compound; space group; system; method; remark; result; experiment
Y3IrGa5; P-62m; -; DFT (r2SCAN); -; interband ε2 averaged over 800–2500 nm 25; -
LaBi2Sb2; Cmcm; -; r²SCAN+rVV10; -; "imaginary part of the dielectric constant due to interband transitions at 3 eV 17; imaginary part of the dielectric constant due to interband transitions at 5 eV 6.7"; -
MgSb4Te7; P-3m1; v_Sb[0] center (site 1 of 2), 48-atom cell, from the pure elements; PET-OMat-S+D3(BJ) (machine-learned potential); -; defect formation energy 1.36 eV; -
Y2ScSbO7; Imma; at 300 K; DFT (r2SCAN); -; "lattice component of thermal conductivity (κl) 2.6 W m⁻¹ K⁻¹; isotopically pure lattice thermal conductivity 2.6 W m⁻¹ K⁻¹; lattice thermal conductivity of a polycrystal with 100 nm grains 2.0 W m⁻¹ K⁻¹; thermal diffusivity of the lattice 1.0 mm²/s; CV/V 2.53 MJ/(m³ K); anharmonic linewidth/frequency (heat-capacity-weighted, %) 5.4"; -
Ta14NbRu; Cmmm; -; DFT (r2SCAN); -; calculated E_gap 0.00 eV; -
SrSiS3; P21/c; -; r²SCAN+rVV10; -; "energy above the hull (EAH) 91 meV atom⁻¹; atomization energy per atom 4.63 eV/atom; ρ_calc 2.62 g/cc"; -
Y6P2NS3; C2/m; -; DFT (r2SCAN); -; "phosphorus electric field gradient (Vzz) -0.47 ×10²¹ V/m²; P-site field-gradient asymmetry parameter 0.33; nitrogen electric field gradient (Vzz) -1.24 ×10²¹ V/m²; N-site field-gradient asymmetry parameter 0.22; magnitude of CQ(N) 0.613 MHz; maximum nitrogen nuclear quadrupole resonance (NQR) frequency 0.493 MHz"; -
Th5Sn3; P63/mcm; -; DFT (r2SCAN); -; "tin electric field gradient (Vzz) -6.78 ×10²¹ V/m²; Sn-site field-gradient asymmetry parameter 0.90"; -
Ra2Rh3O8; P-1; -; DFT (r2SCAN); -; splitting between the top valence band and the next same-spin band 0.00 eV; -
Sr2CdAs2; Cmc21; at 600 K; r²SCAN+rVV10; -; "frequency ω at which the normalized cumulative κL reaches 50% 36 cm^-1; frequency ω at which the normalized cumulative κL reaches 90% 110 cm^-1"; -
CaLaAgTe3; P21/m; v_La center, in the growth that favours it most; r²SCAN+rVV10 with HSE06 band edges; further charges may be stable; formation energy with the Fermi level at midgap 2.05 eV; -
MgPt6Al; P4/mmm; -; DFT (r2SCAN); -; calculated E_gap 0.00 eV; -
Zr2N2S; P63/mmc; -; hybrid DFT (HSE06); -; calculated E_gap 1.43 eV; Zr2N2S (P63/mmc): optical gap = 2.9 eV (film, nanostructure, 99 nm, ellipsometry)
Cr2S3; P-1; -; DFT (r2SCAN); -; splitting between the top valence band and the next same-spin band 0.01 eV; -
Pb2CoTeO6; R-3; +3.6% uniaxial strain along [0001]; TASK; -; net spin moment 0.30 μB/atom; -
La8Bi5Te; I-4; -; r²SCAN+rVV10; -; "mean net atomic charge of La from Bader analysis 1.25 e; mean net atomic charge of Bi from Bader analysis -1.70 e; mean net atomic charge of Te from Bader analysis -1.54 e"; -
Y2AuGa2; C2/m; -; DFT (r2SCAN); -; "imaginary part of the dielectric constant due to interband transitions at 3 eV 11; imaginary part of the dielectric constant due to interband transitions at 5 eV 9.1"; -
NaLi3(NH2)4; I-4; -; hybrid DFT (HSE06); -; "optical permittivity ε_opt 2.40; refractive index 1.55; Δn 0.008; R (below Eg) 0.046; electronic dipole polarizability 10.8 Å³ per formula unit"; -
Ti3Te2Se; C2/m; -; BEEF-vdW; -; DOS near EF (about ±0.4 eV) 0.817 states/eV per atom; -
In2Ga3As5; Imm2; +2% biaxial strain in the (001) plane; hybrid DFT (HSE06); -; calculated minimum direct band gap 0.579 eV; Ga0.6In0.4As (alloy, F-43m): band gap = 0.9 eV (polycrystal, direct, n-type, extrapolated to 0 K, optical absorption)
SrRhRuO6; P312; -; DFT (r2SCAN); -; "minimum Ru–O interatomic distance 1.92 Å; minimum Rh–O interatomic distance 1.95 Å; minimum Sr–O interatomic distance 2.54 Å"; -
hafnon (HfSiO4); -; Ti_Hf-Si_Hf associate; PBE0; Si_Hf–Ti_Hf(-4) may not be converged; pairing energy for Si_Hf[-2] + Ti_Hf[-2] → (Si_Hf-Ti_Hf)[-4] (positive if bound) -0.54 eV; -
Co5Pd2; Immm; no spin; DFT (r2SCAN); -; DOS near EF (about ±0.4 eV) 2.035 states/eV per atom; -
FrCsAt2; P4/mmm; -1.6% biaxial strain in the (001) plane; DFT (r2SCAN); -; "frequency of the lowest Γ-point optical mode (negative values denote imaginary frequencies) 31.43 cm^-1; mean high-frequency relative permittivity 3.505; isotropically averaged refractive index n(λ → ∞) 1.872; birefringence Δn (ne − no) 0.001"; -
Sc8CoPd2; C2/m; -; DFT (r2SCAN); -; "plasma energy 1.77 eV; RMS Fermi velocity 1.64 ×10⁵ m/s; electrical resistivity times electron MFP 28.1 ×10⁻¹⁶ Ω m²; minimum plasma energy ħω_p 1.48 eV; maximum plasma energy ħω_p 1.99 eV; ρ × λ (best axis) 22.2 ×10⁻¹⁶ Ω m²"; -
RaTaO2N; P4/mmm; (201) face; r²SCAN+rVV10; about 0.9 eV more on a face of like energy; "surface electron affinity (semilocal DFT) 3.15 eV; E_vac − E_VBM (semilocal DFT) 3.84 eV"; -
ScCdPt2In2; P-4m2; -; DFT (r2SCAN); -; formation energy from the elements -0.71 eV/atom; -
anti-CdCl2-type Y2C; -; -; HISS; -; frequency of the lowest Γ-point optical mode (negative values denote imaginary frequencies) 130.7 cm^-1; -
infinite-layer CaCuO2; -; -; DFT (r2SCAN); -; "mean Bader atomic volume of calcium 11.1 Å^3; mean Bader atomic volume of copper 11.0 Å^3; mean Bader atomic volume of oxygen 12.2 Å^3"; -
Lu3Y13O24; P1; -; DFT (r2SCAN); -; "max. longitudinal piezo coefficient e 0.03 C/m2; maximum longitudinal piezoelectric strain coefficient 0.2 pC/N; maximum shear piezoelectric charge constant 0.3 pC/N; absolute hydrostatic piezoelectric constant dh 0.1 pC/N; longitudinal piezoelectric g constant maximised over direction 1.4 mV m/N; maximum k_t² 0.0 %"; -
CaPtF6; C2/m; -; DFT (r2SCAN); -; "energy above the hull (EAH) 10 meV atom⁻¹; atomization energy per atom 4.21 eV/atom; ρ_calc 4.44 g/cc; DFT+SOC formation energy -2.598 eV/atom"; CaPtF6 (LiSbF6 type, R-3): density = 4.86 g/cm³ (powder)
Cs2Cu3AcF12; R-3m; -; DFT (r2SCAN); -; "mean Bader atomic volume of cesium 34.5 Å^3; mean Bader atomic volume of copper 8.1 Å^3; mean Bader atomic volume of actinium 20.3 Å^3; mean Bader atomic volume of fluorine 14.4 Å^3"; -